{"formula": "Lu2WO6", "sg": "C2/c", "xc": "r²SCAN", "electron mass (at 24° from c) [m_e]": 3.3, "electron mass (at 23° from [101]) [m_e]": 7.3, "electron mass (along b) [m_e]": 16}
{"formula": "Sc2SeO6", "sg": "P321", "case": "at 300 K", "xc": "r²SCAN", "lattice thermal conductivity within one 100 nm grain (a) [W/(m K)]": 3.3, "lattice thermal conductivity within one 100 nm grain (b) [W/(m K)]": 3.3, "lattice thermal conductivity within one 100 nm grain (c) [W/(m K)]": 4.6}
{"formula": "CuSe2(010) grown on Ba3MgNb2O9(0001)", "xc": "r2SCAN+rVV10", "remark": "this method failed a lab check: work of separation", "work of separation [J/m²]": 0.51}
{"formula": "Ti3AlC2", "sg": "P6_3/mmc, No. 194", "case": "mobile electrons", "xc": "HSE06 + spin-orbit coupling", "Seebeck coefficient at 300 K (doping 1e+18 per cm³) [μV/K]": 8, "Seebeck coefficient at 300 K (doping 1e+19 per cm³) [μV/K]": 8, "Seebeck coefficient at 300 K (doping 1e+20 per cm³) [μV/K]": 8, "Seebeck coefficient at 300 K (doping 1e+21 per cm³) [μV/K]": 2}
{"formula": "BaGeSiS4", "sg": "P2_1/m, No. 11", "xc": "r2SCAN+rVV10", "bulk modulus [GPa]": 30}
{"formula": "ZnGa5", "sg": "P4/mmm, No. 123", "xc": "r²SCAN", "states at the Fermi level per eV per atom of its element (Zn 3d)": 0.009, "states at the Fermi level per eV per atom of its element (Ga 4s)": 0.12, "states at the Fermi level per eV per atom of its element (Ga 4p)": 0.23}
{"formula": "InP(110) with a BaNbO3(110) overlayer", "xc": "r2SCAN+rVV10 with HSE06 band edges", "remark": "this method failed a lab check: a barrier's change between two metals on one substrate", "electron barrier [eV]": -0.371, "hole barrier [eV]": 1.75}
{"formula": "Co2GeO5", "sg": "C2/c, No. 15", "xc": "r2SCAN+U", "density [g/cm³]": 6.21, "energy above competing phases [meV/atom]": 104}
{"formula": "MnCu7", "sg": "Fm-3m, No. 225", "case": "at 300 K", "xc": "r²SCAN", "frequency below which heat is carried (50%) [cm-1]": 103, "frequency below which heat is carried (90%) [cm-1]": 178}
{"formula": "K2CdBrCl3", "sg": "Cm, No. 8", "xc": "r²SCAN", "electron effective mass [m_e]": 0.43}
{"formula": "Ba2Y(BO3)2Cl", "sg": "P2_1/m, No. 11", "case": "at 300 K", "xc": "r²SCAN", "lattice thermal conductivity within one 100 nm grain (a) [W/(m K)]": 1.2, "lattice thermal conductivity within one 100 nm grain (b) [W/(m K)]": 1.3, "lattice thermal conductivity within one 100 nm grain (c) [W/(m K)]": 0.83}
{"formula": "ordered Sr0.5Ca0.5MoO4", "sg": "I-4m2, No. 119", "xc": "r²SCAN", "largest longitudinal e [C/m²]": 0.03, "largest longitudinal d [pC/N]": 0.7, "largest shear d [pC/N]": 2.4, "size of hydrostatic d [pC/N]": 0.0, "largest longitudinal g [mV m/N]": 10.6, "largest thickness coupling k2 [%]": 0.0}
{"formula": "ordered Ga2Se0.5S1.5Te", "sg": "Cm, No. 8", "xc": "r²SCAN", "remark": "doubtful", "hole mass (harmonic mean over directions) [m_e]": 0.625}
{"formula": "SrZnTeO5", "sg": "C2/c, No. 15", "xc": "HSE06", "lowest optical phonon at the zone centre (negative if imaginary) [cm⁻¹]": 61.48}
{"formula": "Ba4AsBiO", "sg": "I4mm, No. 107", "xc": "PBEsol", "calculated band gap [eV]": 0.5}
{"formula": "V7Co", "sg": "I4/mmm", "xc": "r²SCAN", "interband ε2 (0.5 eV)": 117, "interband ε2 (0.75 eV)": 103, "interband ε2 (1 eV)": 63, "interband ε2 (1.25 eV)": 41, "interband ε2 (1.5 eV)": 36, "interband ε2 (2 eV)": 28}
{"formula": "KNiUTe3", "sg": "Cmcm, No. 63", "xc": "r2SCAN+rVV10", "field gradient Vzz (K) [×10²¹ V/m²]": 0.23, "field gradient's asymmetry (K)": 0.94, "quadrupole coupling size (K) [MHz]": 0.337, "highest NQR line (K) [MHz]": 0.192, "field gradient Vzz (Ni) [×10²¹ V/m²]": -4.92, "field gradient's asymmetry (Ni)": 0.75}
{"formula": "CaAlTaO5", "sg": "C2/c, No. 15", "case": "V_Ca (q = 0), Ca-rich", "xc": "r²SCAN", "change of net moment [μB]": 0.0}
{"formula": "Eu2Tc2O7", "sg": "Fd-3m, No. 227", "xc": "r²SCAN", "formation energy [eV/atom]": -2.5}
{"formula": "La4Al6O15", "sg": "C2/c", "xc": "r²SCAN", "volume [Å³/atom]": 14}
{"formula": "MgCo3MnO8", "sg": "C2, No. 5", "xc": "r2SCAN+U", "hole mass (at 7° from a) [m_e]": 3.7, "hole mass (along b) [m_e]": 4.0, "hole mass (at 7° from the normal to the ab plane) [m_e]": 5.4}
{"formula": "SrZn2", "sg": "Imma, No. 74", "xc": "r²SCAN", "volume [Å³/atom]": 23, "experiment": "volume = 24.28 Å³/atom (diffraction)"}
{"formula": "BiVCl6", "sg": "R-3, No. 148", "case": "-1% uniaxial strain along [0001]", "xc": "r²SCAN", "volume [Å³/atom]": 25}
{"formula": "double perovskite Sr2MnUO6", "xc": "r2SCAN+U", "formation energy [eV/atom]": -3.1}